Simulation summary

formula & symmetry & case & theory & result & expt. \\
\hline
La2PdSb2 & P-4m2 & - & r2SCAN+rVV10 & magnetization M 0.00 μ_B/atom & - \\
cubic SrGeO3 & - & - & DFT-r2SCAN & formation energy per atom -2.44 eV per atom & - \\
cation-initiated GaAs on silicon strained by +1% & - & - & DFT-PBEsol & unsigned barrier strain 3.03 % & - \\
GeC & R-3m & +1% uniaxial strain along [1-100] & PET-MAD-S 1.6 (machine-learned potential) & strain energy per atom 1.348 meV per atom; stress along the uniaxial loading direction (positive for tension) 3.398 GPa & - \\
CaCd3F8 & Pm-3m & - & DFT-PBE & low-frequency dielectric constant 9.6 & - \\
Hf3Rh3Sb2As & Imm2 & - & DFT-r2SCAN & theoretical density 10.82 g/cc; signed distance to the hull of all other phases (positive above) 16 meV per atom; energy of cohesion 5.86 eV per atom & - \\
Yb2NiGa & Amm2 & - & DFT-r2SCAN & formation energy per atom -0.43 eV per atom & - \\
zinc-blende SiGe & - & under biaxial strain of -0.8% in the (001) plane & Tersoff (force field) & lowest optical-branch frequency at the BZ center (negative for an imaginary mode) 447.3 cm-1 & - \\
K2BeF4 & F-43m & - & DFT-HSE06 & theoretical E_g 7.62 eV & - \\
ScIrGe & Pnma & - & DFT-r2SCAN & atomic volume 16.7 Å^3/atom & - \\
AgBiTe2 & R-3m & - & DFT-r2SCAN & electron effective mass 0.17 mₑ & - \\
Zn4Sn3ON6 & I-4m2 & - & DFT-HSE06 & theoretical minimum direct band gap 1.26 eV & - \\
Hf2NbO6Br & Cmcm & - & DFT-HSE06 & theoretical minimum direct band gap 1.92 eV & - \\
KPt3B2 & P6/mmm & - & DFT-r2SCAN & theoretical density 12.21 g/cc; energy of cohesion 5.36 eV per atom; electronic density of states at the Fermi level N(E_F) 0.22 per eV per atom & - \\
L12 Zr3Al & - & - & PET-MAD-S 1.6 (machine-learned potential) & atomic volume 21.2 Å^3/atom & volume = 21.18 Å³/atom (diffraction) \\
PdAu2 & I4/mmm & neutral palladium vacancy (V_Pd), supercell of 27 atoms & DFT-PBE & average nearest-neighbor outward relaxation at the defect site -0.037 angstrom; largest host-atom relaxation distance 0.066 angstrom & - \\
KVI3 & Fddd & - & r2SCAN+U+rVV10 & site magnetic moment (max.) 2.73 μ_B; net magnetization 0.18 T; min(E_non-FM) − E_FM 5 meV per magnetic atom & - \\
CeRu2B2 & I4/mmm & - & DFT-r2SCAN & formation energy per atom -0.51 eV per atom & - \\
BaPbAu2Se4 & I222 & - & r2SCAN+rVV10 & formation energy per atom -0.71 eV per atom & - \\
LuCu2Si2 & I4/mmm & - & DFT-r2SCAN & theoretical density 7.92 g/cc; signed distance to the hull of all other phases (positive above) -77 meV per atom; energy of cohesion 4.86 eV per atom; electronic density of states at the Fermi level N(E_F) 0.19 per eV per atom & - \\
K2CoMnS4 & P2/m & - & DFT-r2SCAN & theoretical density 3.36 g/cc; signed distance to the hull of all other phases (positive above) 99 meV per atom; energy of cohesion 3.61 eV per atom; electronic density of states at the Fermi level N(E_F) 0.10 per eV per atom & - \\
beta-tin Si & I41/amd & - & DFT-r2SCAN & theoretical density 3.056 g/cc; mean nearest-neighbour (NN) spacing 2.479 angstrom; a 4.773 angstrom; c-axis lattice parameter 2.679 angstrom; shortest Si nearest-neighbor distance 2.479 angstrom & Si (α): density = 2.33 g/cm³ (298 K) \\
Ba2TbSbO6 & Fm-3m & - & DFT-r2SCAN & formation energy per atom -2.95 eV per atom & - \\
AlTaO4(110) slab & C2/m & film thickness 10.9 Å & DFT-PBE & E_vac − E_CBM 3.23 eV & - \\
CdBe3Te4 & I-42m & - & r2SCAN, static, by perturbation theory & static Kurtz–Perry effective NLO coefficient d_KP 16.11 pm/V; maximum static SHG coefficient for parallel polarizations 22.01 pm/V & - \\
SnZn2O3 & I4/mmm & - & DFT-r2SCAN & N(E) within ~0.2 eV of E_F 0.110 states/eV per atom & - \\
BaLuPd2P2 & P63/mmc & - & DFT-r2SCAN & atomic volume 21.1 Å^3/atom & - \\
AlBP2 & P-4m2 & - & DFT (LDA) & atomic volume 15.4 Å^3/atom & - \\
SrRhBi3 & I4mm & - & DFT-r2SCAN & theoretical density 9.17 g/cc; signed distance to the hull of all other phases (positive above) 147 meV per atom; energy of cohesion 3.21 eV per atom; electronic density of states at the Fermi level N(E_F) 0.70 per eV per atom & - \\
LiFeTiI6 & C2 & - & r2SCAN+U+rVV10 & site magnetic moment (max.) 3.63 μ_B; net magnetization 0.00 T; min(E_non-FM) − E_FM -3 meV per magnetic atom & - \\
MgAgSn & F-43m & on the lattice of MgCuSn & DFT-PBEsol & theoretical E_g 0.00 eV & - \\
γ-MnSe & - & - & DFT-r2SCAN & theoretical density 4.44 g/cc; signed distance to the hull of all other phases (positive above) -201 meV per atom; energy of cohesion 3.82 eV per atom & MnSe (Fm-3m): density = 5.45 g/cm³; MnSe (α, Fm-3m): cohesive energy = 697.9 kJ/mol, or 3.617 eV per atom (0 K, mass spectrometry) \\